Simulation summary

Within HSE06+D3, SbNO₂F₆ (space group Cmmm) (at 4 gigapascals) (remark: doubtful: two programs disagree under rev-vdW-DF2) is found to have a lattice parameter b of 6.518 Å and a relative volume change of -15.43 %. Experiment gives SbNO2F6 (Cmmm) a = 6.812, b = 7.352, c = 5.566 Å (150 K, X-ray diffraction, on the paper's own axes).